Computed values

Experiment gives AuSn (P63/mmc) a formation enthalpy of -30.5 kJ/mol (at 273 K, by metal solution calorimetry). Calculations on delta-AuSn (P63/mmc) with revPBE yield a formation energy of -0.17 eV/atom.
Calculations on a titanium-site vacancy in Ti<sub>5</sub>BaO<sub>11</sub> (P2<sub>1</sub>/c) (site 4e at 0.49 0.17 0.07) with hybrid DFT (HSE06) yield a transition level above valence band (+2/0) of 1.15 eV, a transition level below conduction band (+2/0) of 3.21 eV, a transition level above valence band (0/-1) of 1.56 eV and a transition level below conduction band (0/-1) of 2.80 eV.
With r²SCAN+SOC, we obtain for holes in CaAlSiN3 (P21) a highest power factor over relaxation time (300 K) of 10 ×10¹⁰ W/(m K² s), a highest power factor over relaxation time (600 K) of 23 ×10¹⁰ W/(m K² s) and a highest power factor over relaxation time (900 K) of 34 ×10¹⁰ W/(m K² s).
With r²SCAN shifted to the HSE06 gap, we obtain for CdNiIO6 (P-31c) a calculated onset above band gap of 0.16 eV, an onset of direct absorption at 10 per μm of 2.61 eV, a direct absorption at 589 nm of 0.00 per μm and an efficiency of an ideal solar cell 0.5 μm thick by direct absorption of 9.0 %.